Computed values

[GGA-PBE] CaCd₂P₂ in P-3m1: mean atomic volume = 23 A^3/atom [experiment: volume = 22.28 Å³/atom (diffraction)]
[GGA-PBEsol] ZnO in F-43m, +2% biaxial strain in the (111) plane: mean atomic volume = 12 A^3/atom [experiment: unstrained ZnO (P63mc): volume = 11.90 Å³/atom (298 K, diffraction)]
[r²SCAN] VTa₃N₄ in P-6m2: mean atomic volume = 10 A^3/atom
[r²SCAN+rVV10] InAl₃Se₄ in R3m: mean atomic volume = 26 A^3/atom
[r²SCAN] Hf₃CdB₄ in R-3m: mean atomic volume = 13 A^3/atom
[r²SCAN] Lu₅Os₃Ir₈B₂ in Amm2, no spin: mean atomic volume = 16 A^3/atom
[PET-OMAD-S+D3(BJ) (machine-learned potential)] Sn₃GeSi₂N₈ in Pm: mean atomic volume = 13 A^3/atom
[r²SCAN] hexagonal NiSb: mean atomic volume = 17 A^3/atom [experiment: volume = 17.22 Å³/atom (diffraction)]
[r²SCAN] GdCuAs₂ in P2₁/m: mean atomic volume = 19 A^3/atom
[SevenNet-l3i5 (machine-learned potential)] half-Heusler LiAlSi, at 10 GPa: mean atomic volume = 15 A^3/atom [experiment: LiAlSi (F-43m) at ambient pressure: volume = 17.38 Å³/atom (diffraction)]
[r²SCAN+rVV10] Mo2TcO8 in C2/m: mean atomic volume = 13 A^3/atom
[r²SCAN+rVV10] pyrite-type PtBi₂: mean atomic volume = 25 A^3/atom [experiment: volume = 25.09 Å³/atom (diffraction)]